Calculated properties

crystal; space group; theory; constant-volume heat capacity at 50 K [J/(mol K)]; constant-volume heat capacity at 100 K [J/(mol K)]; constant-volume heat capacity at 200 K [J/(mol K)]; constant-volume heat capacity at 298 K [J/(mol K)]; constant-volume heat capacity at 600 K [J/(mol K)]; constant-volume heat capacity at 1000 K [J/(mol K)]; experiment
NaTl2MoF6; Fm-3m; r2SCAN+U; 96; 153; 204; 225; 242; 247; -
K1 La1 Na1 O5 Ta1; P4/nmm, no. 129; DFT (r2SCAN); 42.3; 95.4; 154.8; 182.7; 211.5; 219.6; -
ScInIrO6; P-31c; DFT (r2SCAN); 24.3; 64.8; 131.4; 169.2; 207.0; 217.8; -
Cs4 O4 Zr1; P21/c, no. 14; r2SCAN+rVV10; 95.4; 144.9; 183.6; 200.7; 216.9; 221.4; -
Br1 La5 Sn3; P63/mcm, no. 193; DFT (r2SCAN); 130.5; 192.6; 216.0; 220.5; 223.2; 224.1; -
C1 Cd1 F1 K1 O3; P-6c2, no. 188; DFT (r2SCAN); 42.0; 80.5; 112.0; 127.4; 152.6; 165.2; -
goethite (FeO(OH)); Pnma; r2SCAN+U; 4.8; 19.6; 46.4; 62.0; 81.2; 88.8; heat capacity = 73.88 J/(mol K) (powder, 296 K, Debye-Einstein fit to the calorimetric data of Majzlan et al.)
O3 Pb1 Rb2; Cmc21, no. 36; DFT (r2SCAN); 53.4; 87.6; 118.8; 132.6; 144.6; 147.6; -